We ran rev-vdW-DF2 on a sheet of GeTiO3 in R-3 (1 layer) (remark: doubtful) and found that its electron band mass is 3.75 mₑ.
We ran PET-OMat-S (machine-learned potential) on hexagonal Co3Nb3Ge2Si in P-62m, No. 189 (-2% biaxial strain in the (10-10) plane) and found that its volume is 13.8 Å³/atom.
When hexagonal Cd5Ir in P-62m, No. 189 is calculated with r2SCAN meta-GGA, the density ρ is 11.00 g/cm^3, the energy of cohesion is 2.03 eV atom⁻¹ and the DOS at the Fermi level is 0.404 per eV per atom.
We ran r2SCAN meta-GGA on Ca3B2N4 in Cmce and found that its high-frequency dielectric constant is 3.96, its min. optical phonon freq. is 55 1/cm, its highest zone-centre phonon wavenumber with the longitudinal-optical (LO) correction is 1825 1/cm and its reciprocal effective permittivity for polarons (1/ε∞ − 1/ε0) is 0.175.
When TiPdSi2 in Pmn21 is calculated with PET-MAD-S 1.6 (machine-learned potential), the modulus of rigidity (Hill average) is 48.05 GPa and the E_Hill is 129.3 GPa.
When tetragonal MoMn2O5 in I41/amd, No. 141 is calculated with r2SCAN+U, the density ρ is 4.18 g/cm^3 and the formation energy ΔEcp relative to the most competing phases is 110 meV/atom.
We ran r2SCAN meta-GGA on GeF3 in P21 and found that its total magnetic moment per atom is 0.00 μB/atom.
When LuCdCBr in P-3m1 is calculated with r2SCAN+D4, the formation energy from the elements is -0.64 eV atom⁻¹.
When LaOBr in P4/nmm is calculated with optB86b-vdW, the density ρ is 6.16 g/cm^3. In the lab, LaOBr (P4/nmm) shows a density of 6.11 g/cm³ (PbFCl type, X-ray density from lattice constants, X-ray diffraction).
When tetragonal Ga2Th in P4/nmm, No. 129 is calculated with GGA-PBE, the volume is 22.7 Å³/atom. In the lab, Ga2Th (I41/amd) shows a volume of 21.95 Å³/atom (diffraction).
We ran r2SCAN+rVV10 on tetragonal CdBrCl in I4/m, No. 87 and found that its total magnetic moment per atom is 0.00 μB/atom.
We ran GGA-PBEsol on the (10-10) face of trigonal PbSi5C6 in P31m, No. 157 (4.8 Å film) and found that its conduction band minimum below the vacuum level is 5.47 eV.
When A15 SnNb3 in Pm-3n, No. 223 is calculated with GGA-PBE, the volume is 18.8 Å³/atom. When SnNb3 (Pm-3n) is measured, the volume is 18.64 Å³/atom (diffraction).
We ran HSE06 hybrid DFT on CsTa3O6(SeO3)2 in P-3m1 and found that its calculated band-gap energy is 4.21 eV.
We ran r2SCAN meta-GGA on tetragonal Co3Fe5 in P4/mbm, No. 127 and found that its density ρ is 8.31 g/cm^3, its formation energy ΔEcp relative to the most competing phases is -1 meV/atom, its energy of cohesion is 4.87 eV atom⁻¹ and its DOS at the Fermi level is 0.25 per eV per atom.
We ran HSE06 hybrid DFT on ZnIn2Se4 in P-42m and found that its calculated smallest valence-to-conduction band separation at the same k-point is 1.86 eV. Experimentally, ZnIn2Se4 (phase not stated) has a smallest direct gap of 2.0 eV.
When monoclinic Ni3MnSm4Si4 in Pm, No. 6 is calculated with DFT-LDA, the volume is 16.4 Å³/atom.
We ran r2SCAN meta-GGA on the (101) face of tetragonal Sn5Au4Rb in I-4, No. 82 and found that its surface formation energy is 0.42 J/m2.
We ran r2SCAN+rVV10 on trigonal AgLaLi2P2 in P3m1, No. 156 and found that its formation energy from the elements is -1.00 eV atom⁻¹.
When the (010) face of orthorhombic W2GeSi3 in Amm2, No. 38 (9.1 Å film) is calculated with GGA-PBEsol (remark: doubtful), the N(E) within ~0.2 eV of EF is 0.487 states/eV per atom.
When Hf3IrPt2Sn3 in I-4m2 is calculated with GGA-PBE, the formation energy from the elements is -0.87 eV atom⁻¹.
We ran GGA-PBE on SrCuBiTe in P4/nmm and found that its volume is 28.2 Å³/atom.
We ran r2SCAN+rVV10 on tetragonal Ga2MgS4 in I-4, No. 82 and found that its formation energy from the elements is -1.08 eV atom⁻¹.
We ran PBE+D3(BJ) on a sheet of SnGe2S3Se3 in P31m (3 layers) and found that its energy of cleavage is 0.37 J/m2.
When orthorhombic CuB3As2S2 in Pmn21, No. 31 is calculated with r2SCAN meta-GGA, the formation energy from the elements is -0.03 eV atom⁻¹.
We ran r2SCAN meta-GGA on Li2SrPb in Fm-3m and found that its density ρ is 5.39 g/cm^3, its energy of cohesion is 2.45 eV atom⁻¹ and its DOS at the Fermi level is 0.04 per eV per atom.
When cubic Os2ScPa in Fm-3m, No. 225 is calculated with r2SCAN meta-GGA, the volume is 18.7 Å³/atom.
We ran r2SCAN meta-GGA on triclinic MnCs5O4 in P-1, No. 2 and found that its density ρ is 4.89 g/cm^3 and its energy of cohesion is 3.26 eV atom⁻¹.
We ran r2SCAN meta-GGA on a neutral vacant W site in orthorhombic MoWC in P21212, No. 18 (24-atom cell) and found that its N(E) within ~0.4 eV of EF is 0.478 states/eV per atom.
We ran PBE+D3(BJ) on a 2D slab of monoclinic Sn5S3Se7 in Cm, No. 8 (1 layer) and found that its energy of cleavage is 0.35 J/m2.
When Ge(CH3)2(OCH3)2 (T = 450 °C) is calculated with B3LYP-D3(BJ) saddle energies with OrbMol vibrations in transition-state theory, the log₁₀(selectivity for oxide) is 1.86.
We ran GGA-PBEsol on cubic InRhLi2 in F-43m, No. 216 and found that its density ρ is 6.366 g/cm^3, its mean distance to the closest neighbouring atom is 2.697 Å, its lattice parameter a is 6.229 Å and its avg. NN distance at the Rh site (8 neighbors) is 2.697 Å.